Simulation summary

O71.43Nb28.57 glass, nickel interstitial defect, site-averaged by HSE06 (remark: this method failed its lab check; a learned potential made the glass; only 3 of 6 sites gave a value) -> effective correlation energy U (charge +2) 2.04 eV
D024 TiPd3, evaluated at temperature T = 300 K by r2SCAN -> cubic forces at classical thermal displacements percent of harmonic 17, four phonon percent of heat carrying phonons scattering 7, tunnelling percent of conductivity 8
chalcopyrite magnesium silicon phosphide by r2SCAN -> largest longitudinal e 0.23 C/m², largest longitudinal d 2.3 pC/N, largest shear d 7.2 pC/N, size of hydrostatic d 0.0 pC/N, largest longitudinal g 25.9 mV m/N, largest thickness coupling k2 0.4 %
Ti3Cu4 [I4/mmm, #139], +1% equibiaxial strain in (001) by PET-OMat-S (machine-learned potential) -> lowest optical phonon at the zone centre (negative if imaginary) 109.6 cm⁻¹
In4Bi5 [C2/m] by r²SCAN+rVV10 -> states at the Fermi level 0.54 per eV per atom
Hf2ZrInB [P4/mmm, #123] by r2SCAN -> volume 19.6 Å³ per atom
ordered Zn0.375Hg0.625Se0.5Te0.5 [P3m1, #156], Cm configuration, 50% heteroatomic pairs by PBEsol -> volume 29.2 Å³ per atom
monazite-type calcium sulfate [P2_1/c, #14] by r²SCAN+rVV10 -> shear modulus 33 GPa, Young's modulus 83 GPa [experiment: CaSO4 (Cmcm): shear modulus 29.3 GPa (295 K, Voigt-Reuss-Hill average of measured elastic constants); CaSO4 (anhydrite, Cmcm): Young's modulus 79 GPa]
TiNiB4 [P6/mmm, #191] by r2SCAN -> colour CIELAB (L*) 74, colour CIELAB (a*) 1, colour CIELAB (b*) 3, colour CIELAB (C*) 4
HfRh2Al5 [I4/mmm, #139], (100) facet, 10.1-Å-thick slab by r²SCAN+SOC (remark: doubtful: it includes the strain energy of another functional's geometry) -> surface energy 2.01 J/m²
CsMgAuS2 [Cmme, #67] by r2SCAN (remark: without LO-TO splitting) -> top optical phonon 376 cm⁻¹
SrTcO4F [C2/m, #12] by HSE06 -> computed band gap 4.65 eV
Y3PN5 [I4/mcm] by r2SCAN -> unscreened plasma energy of free electrons 2.54 eV, least unscreened plasma energy over polarisations 2.46 eV, lowest plasmon 1.35 eV, width of clear window above plasmon 0.00 eV, sunlight absorbed by an opaque piece 73 %, daylight through a 10 nm film 87 %
PdIn2 [Fm-3m, #225] by HISS -> elastic constant C44 28.65 GPa, Poisson's ratio (Hill average) 0.362, longitudinal speed of sound in a polycrystal 3.847 km/s, transverse speed of sound in a polycrystal 1.789 km/s, elastic Debye temperature 215.3 K
CoFeV4O12 [P1, #1] by HSE06 -> computed band gap 1.80 eV
NaMnP [P4/nmm, #129], evaluated at temperature T = 300 K by r2SCAN -> median free path (heat carriers) 28 nm, median speed (heat carriers) 2.9 km/s, median lifetime (heat carriers) 9.0 ps
Fr2CeAgI6 [Fm-3m, #225] by HSE06 -> computed least direct gap 3.94 eV
CaAgGa3 [I-4m2] by PBEsol -> lowest optical phonon at the zone centre (negative if imaginary) 57.46 cm⁻¹, resistivity from phonons at 300 K (in the basal plane) 17.11 μΩ cm, resistivity from phonons at 300 K (along c) 14.93 μΩ cm, electron-phonon coupling constant λ 0.478, electrons' mean free path at 300 K 8.533 nm
V4MoC4 [I4/m] by HSE06 -> lowest optical phonon at the zone centre (negative if imaginary) 123.2 cm⁻¹
Heusler Co2MnGa [Fm-3m, #225], gold substituting for manganese, 1 out of 8 by PBEsol -> substitution energy 1.35 eV
Ra7Ba25O32 [Pm-3m, #221] by HSE06 -> computed band gap with spin-orbit coupling 2.89 eV
Sr2CaF6 [Immm, #71] by r2SCAN -> electron Frohlich coupling 3.83, electron polaron binding 206 meV, electron polaron mass 1.3 m_e, mean longitudinal polar phonon 51 meV
NbIr3 (110)/Hf5Ge3 (10-10) stack by r²SCAN+rVV10 -> work of separation 5.72 J/m², shortest distance across 2.42 Å, contact potential 0.861 eV
Sc3ZnO [Cmcm, #63] by r2SCAN -> width of hyperbolic range 0.00 eV, mean interband ε2 from 800 to 2500 nm 30